Computed values

Pt-Tl compound PtTl2 in I4/mcm, no. 140
functional: r2SCAN
distance to the convex hull: 25 meV per atom
E_coh per atom: 3.39 eV/atom
total density of states (TDOS) at EF: 0.36 per eV per atom
band value of the electronic specific heat coefficient: 2.58 mJ/(mol K²)
crystal density: 14.8 g cm⁻³
ΔEf with SOC: -0.073 eV/atom

Mg-Ni-Sn compound Mg2Ni3Sn2 in R3m, no. 160
functional: r2SCAN
distance to the convex hull: 0.0 meV per atom
E_coh per atom: 3.69 eV/atom
total density of states (TDOS) at EF: 0.49 per eV per atom
band value of the electronic specific heat coefficient: 8.12 mJ/(mol K²)
crystal density: 6.86 g cm⁻³
ΔEf with SOC: -0.276 eV/atom

scandium platinum arsenide (ScPtAs) in F-43m, no. 216
functional: r2SCAN
distance to the convex hull: 16 meV per atom
E_coh per atom: 5.45 eV/atom
total density of states (TDOS) at EF: 0.003 per eV per atom
band value of the electronic specific heat coefficient: 0.024 mJ/(mol K²)
crystal density: 9.08 g cm⁻³
ΔEf with SOC: -1.239 eV/atom

iron vanadium selenide (FeVSe2) in P-4m2, no. 115
functional: r2SCAN+rVV10
distance to the convex hull: 126 meV per atom
E_coh per atom: 4.43 eV/atom
total density of states (TDOS) at EF: 0.41 per eV per atom
band value of the electronic specific heat coefficient: 3.84 mJ/(mol K²)
crystal density: 5.32 g cm⁻³

Sc-Zr-Zn compound ScZr12Zn3 in P4/mmm, no. 123
functional: r2SCAN
distance to the convex hull: 61 meV per atom
E_coh per atom: 4.87 eV/atom
total density of states (TDOS) at EF: 0.95 per eV per atom
band value of the electronic specific heat coefficient: 35.8 mJ/(mol K²)
crystal density: 6.53 g cm⁻³

Ba-Ni-Sn compound BaNi5Sn2 in Immm, no. 71
functional: r2SCAN
distance to the convex hull: 260 meV per atom
E_coh per atom: 4.00 eV/atom
total density of states (TDOS) at EF: 0.93 per eV per atom
band value of the electronic specific heat coefficient: 17.52 mJ/(mol K²)
crystal density: 7.96 g cm⁻³
ΔEf with SOC: -0.020 eV/atom

AlTeS2 in R-3m
functional: r2SCAN
distance to the convex hull: 89 meV per atom
E_coh per atom: 3.63 eV/atom
total density of states (TDOS) at EF: 0.27 per eV per atom
band value of the electronic specific heat coefficient: 2.56 mJ/(mol K²)
crystal density: 4.21 g cm⁻³
ΔEf with SOC: -0.692 eV/atom

Y-Cu-Zn compound YCu2Zn5 in Immm, no. 71
functional: r2SCAN
distance to the convex hull: 80 meV per atom
E_coh per atom: 2.64 eV/atom
total density of states (TDOS) at EF: 0.39 per eV per atom
band value of the electronic specific heat coefficient: 7.36 mJ/(mol K²)
crystal density: 7.12 g cm⁻³

europium iron phosphide (EuFe2P2) in I4/mmm, no. 139
functional: r2SCAN
distance to the convex hull: 0.0 meV per atom
E_coh per atom: 4.48 eV/atom
total density of states (TDOS) at EF: 0.25 per eV per atom
band value of the electronic specific heat coefficient: 3.00 mJ/(mol K²)
crystal density: 6.52 g cm⁻³

Sr-Al-Sn compound Sr7Al4Sn9 in Fmm2, no. 42
functional: r2SCAN
distance to the convex hull: 40 meV per atom
E_coh per atom: 3.35 eV/atom
total density of states (TDOS) at EF: 0.35 per eV per atom
band value of the electronic specific heat coefficient: 16.6 mJ/(mol K²)
crystal density: 4.78 g cm⁻³
ΔEf with SOC: -0.539 eV/atom

manganese nickel arsenide (Mn2Ni9As) in P4/mmm, no. 123
functional: r2SCAN
distance to the convex hull: 14 meV per atom
E_coh per atom: 4.45 eV/atom
total density of states (TDOS) at EF: 0.54 per eV per atom
band value of the electronic specific heat coefficient: 15.4 mJ/(mol K²)
crystal density: 8.81 g cm⁻³

europium zinc silicide (EuZn2Si2) in I4/mmm, no. 139
functional: r2SCAN
distance to the convex hull: 0.0 meV per atom
E_coh per atom: 3.31 eV/atom
total density of states (TDOS) at EF: 0.21 per eV per atom
band value of the electronic specific heat coefficient: 2.40 mJ/(mol K²)
crystal density: 6.19 g cm⁻³

Co2NiGe in I4/mmm
functional: r2SCAN
distance to the convex hull: 109 meV per atom
E_coh per atom: 4.52 eV/atom
total density of states (TDOS) at EF: 0.74 per eV per atom
band value of the electronic specific heat coefficient: 7.00 mJ/(mol K²)
crystal density: 9.12 g cm⁻³

indium titanium telluride (InTiTe2) in R3m, no. 160
functional: r2SCAN+rVV10
distance to the convex hull: 77 meV per atom
E_coh per atom: 3.72 eV/atom
total density of states (TDOS) at EF: 0.16 per eV per atom
band value of the electronic specific heat coefficient: 1.52 mJ/(mol K²)
crystal density: 6.30 g cm⁻³
ΔEf with SOC: -0.572 eV/atom

cesium rhodium plutonium sulfide (CsRhPuS3) in P21/m, no. 11
functional: r2SCAN+rVV10
distance to the convex hull: 103 meV per atom
E_coh per atom: 4.65 eV/atom
total density of states (TDOS) at EF: 0.60 per eV per atom
band value of the electronic specific heat coefficient: 8.46 mJ/(mol K²)
crystal density: 5.77 g cm⁻³
ΔEf with SOC: -1.401 eV/atom

Sc2K2Sb2S in I4/mmm, no. 139
functional: r2SCAN+rVV10
distance to the convex hull: 0.0 meV per atom
E_coh per atom: 3.95 eV/atom
total density of states (TDOS) at EF: 0.18 per eV per atom
band value of the electronic specific heat coefficient: 2.87 mJ/(mol K²)
crystal density: 3.51 g cm⁻³
ΔEf with SOC: -1.243 eV/atom

lanthanum cobalt selenide (La2CoSe) in Cmcm, no. 63
functional: r2SCAN+rVV10
distance to the convex hull: 98 meV per atom
E_coh per atom: 5.10 eV/atom
total density of states (TDOS) at EF: 0.38 per eV per atom
band value of the electronic specific heat coefficient: 3.64 mJ/(mol K²)
crystal density: 6.33 g cm⁻³

Pt-Ga compound Pt3Ga in P4/mbm, no. 127
functional: r2SCAN
distance to the convex hull: 0.0 meV per atom
E_coh per atom: 5.45 eV/atom
total density of states (TDOS) at EF: 0.54 per eV per atom
band value of the electronic specific heat coefficient: 5.08 mJ/(mol K²)
crystal density: 18.17 g cm⁻³
ΔEf with SOC: -0.448 eV/atom
measured: Pt3Ga (Pm-3m): formation enthalpy = -165 kJ/mol (powder, direct synthesis calorimetry at 1373 K)

V2TeSe3 in Pm, no. 6
functional: r2SCAN+rVV10
distance to the convex hull: 74 meV per atom
E_coh per atom: 4.18 eV/atom
total density of states (TDOS) at EF: 0.40 per eV per atom
band value of the electronic specific heat coefficient: 5.70 mJ/(mol K²)
crystal density: 5.91 g cm⁻³
ΔEf with SOC: -0.769 eV/atom

TiRuP in Pnma
functional: r2SCAN
distance to the convex hull: 0.0 meV per atom
E_coh per atom: 5.90 eV/atom
total density of states (TDOS) at EF: 0.72 per eV per atom
band value of the electronic specific heat coefficient: 5.10 mJ/(mol K²)
crystal density: 7.28 g cm⁻³

BaCuAsF in P4/nmm
functional: r2SCAN
distance to the convex hull: 11 meV per atom
E_coh per atom: 4.37 eV/atom
total density of states (TDOS) at EF: 0.34 per eV per atom
band value of the electronic specific heat coefficient: 3.24 mJ/(mol K²)
crystal density: 5.99 g cm⁻³

TiFe2Ni in P4/mmm
functional: r2SCAN
distance to the convex hull: 116 meV per atom
E_coh per atom: 4.82 eV/atom
total density of states (TDOS) at EF: 0.81 per eV per atom
band value of the electronic specific heat coefficient: 7.64 mJ/(mol K²)
crystal density: 7.43 g cm⁻³

strontium aluminum silicide (SrAlSi) in I41md, no. 109
functional: r2SCAN
distance to the convex hull: 44 meV per atom
E_coh per atom: 3.77 eV/atom
total density of states (TDOS) at EF: 0.41 per eV per atom
band value of the electronic specific heat coefficient: 2.88 mJ/(mol K²)
crystal density: 3.24 g cm⁻³
measured: SrAlSi (phase not stated): Sommerfeld coefficient = 5.4 mJ/(mol K²)

gold phosphide (AuP3) in Pmmn, no. 59
functional: r2SCAN
distance to the convex hull: 99 meV per atom
E_coh per atom: 3.40 eV/atom
total density of states (TDOS) at EF: 0.21 per eV per atom
band value of the electronic specific heat coefficient: 1.96 mJ/(mol K²)
crystal density: 6.21 g cm⁻³
ΔEf with SOC: -0.021 eV/atom